DFT results

When Hf2VGe2 (P4/mbm) is calculated with r2SCAN, the atomic volume is 17 Å3/atom. We ran HSE06 on CuTaVO6 (P1) (remark: not the ground state) and found that its net magnetic moment μ is 0.1 μB per atom. When Cu2MnGeS4 (I-42m) is calculated with SCAN, the largest atomic spin magnetic moment is 4.357 Bohr magnetons. As measured, Cu2MnGeS4 (Pmn21) has an ordered moment of 4.3 μB (for Mn, neutron diffraction). We ran PBEsol+DMFT on Ti3RhMn2 (P4/mmm) and found that its largest lasting magnetic moment of any d shell in the paramagnetic regime is 0.278 Bohr magnetons, its maximum equal-time d-shell moment is 1.867 Bohr magnetons and its ratio of the quasiparticle effective mass to the band mass is 1.323. We ran r2SCAN on Sr2RuN2 (C2/m) and found that its E_f is -0.6 eV/atom. When VMnRu2 (P4/mmm) is calculated with r2SCAN, the resistivity × MFP, worst axis is 19.6 ×10⁻¹⁶ Ω m². When CaPd3Rh4O12 (Im-3) is calculated with r2SCAN, the average QTAIM charge of Ca is 1.63 e, the average QTAIM charge of Pd is 1.11 e, the average QTAIM charge of Rh is 1.58 e and the average QTAIM charge of O is -0.94 e. We ran HSE06 + SOC on holes in C14H8Ag2N8 (P-1) and found that its largest ratio of power factor to scattering time at 300 K is 15 ×10¹⁰ W/(m K² s), its largest ratio of power factor to scattering time at 600 K is 21 ×10¹⁰ W/(m K² s) and its largest ratio of power factor to scattering time at 900 K is 22 ×10¹⁰ W/(m K² s). We ran r2SCAN+rVV10 on Ag3CdI3 (C2/m) and found that its rigidity modulus is 3 GPa and its Young's modulus E is 9 GPa. When ordered LaGa0.5Al0.5O3 (C2/m) is calculated with r2SCAN, the vibrational Helmholtz energy A_vib at 50 K is 64 meV/atom, the vibrational Helmholtz energy A_vib at 100 K is 62 meV/atom, the vibrational Helmholtz energy A_vib at 200 K is 53 meV/atom, the vibrational Helmholtz energy A_vib at 298 K is 36 meV/atom, the vibrational Helmholtz energy A_vib at 600 K is -52 meV/atom and the vibrational Helmholtz energy A_vib at 1000 K is -225 meV/atom. When Zn6SeSTe4 (I222) (biaxial ε∥ = -0.8%, (010) plane) is calculated with HSE06 (remark: without LO-TO splitting), the highest optical phonon frequency at Γ is 267 cm⁻¹. We ran r2SCAN on BaNi4Sb2 (R-3m) and found that its unscreened free-electron (Drude) plasma energy is 3.51 eV, its smallest principal value of unscreened ħω_p is 1.35 eV, its energy of the lowest plasmon mode is 12.60 eV, its negative of the ratio of the real to the imaginary part of the permittivity at 633 nm is 0.34, its solar absorptance αs (opaque) is 46 % and its luminous transmittance T_lum for a 10 nm thin film is 44 %. We ran r2SCAN+rVV10 on Sr2CaBiN (P4/mmm) (at 600 K) and found that its κL,a is 1.6 W m-1 K-1, its lattice thermal conductivity κl in the b direction is 1.6 W m-1 K-1 and its lattice thermal conductivity along the c axis is 1.8 W m-1 K-1. When Pd4Au3Sn2 (C2/m) is calculated with r2SCAN, the single-crystal elastic constant C44 is 45.9 GPa, the single-crystal elastic constant C55 is 29.8 GPa, the single-crystal elastic constant C66 is 51.6 GPa, the single-crystal elastic constant C15 is 10.3 GPa, the single-crystal elastic constant C25 is -6.2 GPa and the single-crystal elastic constant C35 is -10.2 GPa. We ran rev-vdW-DF2 on SnZnSSe (R3m) and found that its a is 3.893 angstrom, its lattice parameter c is 23.87 angstrom, its mass per unit volume is 4.694 g/cm3, its average distance from each atom to its closest neighbor is 2.505 angstrom and its mean spacing of neighbouring layers is 7.956 angstrom. We ran r2SCAN+rVV10 on I41/amd Sn(100) on R-3m Ti8C5(01-12) and found that its separation work is 2.46 J/m², its shortest interfacial contact distance is 2.35 angstrom and its V_CPD is 0.332 eV. We ran r2SCAN+rVV10 on Al2Se2S (I41md) (at 300 K) and found that its median free path of the heat carriers is 75 nm, its median group speed of heat-conducting phonon modes is 2.4 km/s and its median τ of heat-carrying phonons is 30 ps. We ran r2SCAN+rVV10 on Ba3B2Se6 (C2/m) and found that its avg. Bader vol. (Ba) is 28.5 Å^3, its avg. Bader vol. (B) is 7.8 Å^3 and its avg. Bader vol. (Se) is 36.8 Å^3. We ran r2SCAN+rVV10 on C4H10Sb (P-1) and found that its electron density-of-states effective mass is 1.7 mₑ, its effective DOS Nc (T = 300 K) is 5.5e+19 cm^-3, its energy of the next conduction band above the lowest one is 0.01 eV, its effective hole mass is 0.27 mₑ, its valence-band density-of-states effective mass is 1.3 mₑ and its effective density of states at the valence band edge at 300 K is 3.6e+19 cm^-3. When cubic ZnS(100) covered by HfSe3(001), coincidence cell 2 is calculated with r2SCAN+rVV10, the separation work is 0.324 J/m², the shortest interfacial contact distance is 2.92 angstrom and the potential step due to the interface dipole is -0.637 eV. When Ni5Si (C2/m) is calculated with r2SCAN, the volume magnetization μ0M is 0.32 T and the electron spin polarisation at εF is -52 %. We ran r2SCAN + SOC on Y2GeTaN5 (Cmc2_1) (remark: The undoped crystal's own electrons and holes change the coefficient by 10 μV/K or more up to 10¹⁸ per cm³ at 600 K and up to 10¹⁹ at 900 K, and the second set's often at heavier doping and lower temperature too. Those values, of which some even have their sign reversed, hang on the gap, and on giving electrons and holes the same relaxation time. r2SCAN usually makes a gap too narrow. HSE06 gives these bands a gap of 1.14 eV) and found that its undoped Seebeck coefficient at 300 K is -397 μV/K, its undoped Seebeck coefficient at 600 K is -243 μV/K and its undoped Seebeck coefficient at 900 K is -203 μV/K. We ran r2SCAN+rVV10 on Cu2GaAlTe4 (I-42m) and found that its 3d orbital population per Cu atom (occupied states) is 9.8, its DOS-weighted average of E − E_VBM over occupied Cu 3d states is -2.36 eV, its 4s orbital population per Ga atom (occupied states) is 1.2, its DOS-weighted average of E − E_VBM over occupied Ga 4s states is -7.52 eV, its 4p orbital population per Ga atom (occupied states) is 1.9 and its 3p orbital population per Al atom (occupied states) is 1.8. We ran r2SCAN + SOC on CrV3Se8 (R-3m) and found that its magnetic anisotropy constant K is 0.73 MJ/m³ and its magnetocrystalline energy is 0.29 meV per magnetic atom. When Fm-3m Ag(111) on R-3 CrI3(0001) is calculated with r2SCAN+rVV10 with HSE06 band edges (remark: this method failed a lab check: a barrier's change between two metals on one substrate), the Ec − EF at the interface is 0.55 eV and the EF − Ev at the interface is 0.92 eV. We ran r2SCAN on Sr2Rh6P5 (I4/mmm) and found that its N(EF) is 0.40 per eV per atom. We ran r2SCAN+rVV10 on AgPb2PaS5 (Cmc21) and found that its electron density-of-states effective mass is 11 mₑ, its effective DOS Nc (T = 300 K) is 9.5e+20 cm^-3, its energy of the next conduction band above the lowest one is 0.00 eV, its effective hole mass is 1.7 mₑ, its valence-band density-of-states effective mass is 2.7 mₑ and its effective density of states at the valence band edge at 300 K is 1.1e+20 cm^-3. When migration of the N_{S}–V_{S} pair in bulk 2H-MoS2 (singly positive) is calculated with CCSD(T) embedded in RPA+ (remark: In r2SCAN, at the highest saddle, a mostly empty level lies below the host's valence edge, so the defect may not quite hold this charge there; The program warned of gap_may_close; The region's orbitals weren't clearly set apart from the rest in both structures, so the two regions may not be alike; The program warned of embedding_orbital_count_uncertain and gap_may_close; this method missed its lab check), the E_mig (within the (0 0 1) plane) is 3.25 eV. When Li3TcH6 (Pnnm) is calculated with r2SCAN, the interband imaginary permittivity ε″ at 0.5 eV is 17, the interband imaginary permittivity ε″ at 0.75 eV is 14, the interband imaginary permittivity ε″ at 1 eV is 8.0, the interband imaginary permittivity ε″ at 1.25 eV is 5.1, the interband imaginary permittivity ε″ at 1.5 eV is 3.5 and the interband imaginary permittivity ε″ at 2 eV is 2.1. When Ti5Al2Sn (I4/mmm) is calculated with r2SCAN (remark: the magnetic order is undecided), the net magnetic moment μ is 0.0 μB per atom. When C20H15N3O (P-1) is calculated with r2SCAN+rVV10 shifted to the HSE06 gap, the n(589 nm) at 49° from c is 1.72, the principal refractive index at 589 nm (9° from b) is 1.93 and the index of refraction at 31° to the a-axis for a wavelength of 589 nm is 2.08. When HfGeO4 (Cmmm) (+2% biaxial strain in the (001) plane) is calculated with vdW-DF-cx, the atomic volume is 11 Å3/atom. Measurements on unstrained HfGeO4 (I41/a) find a volume of 10.34 Å³/atom (diffraction).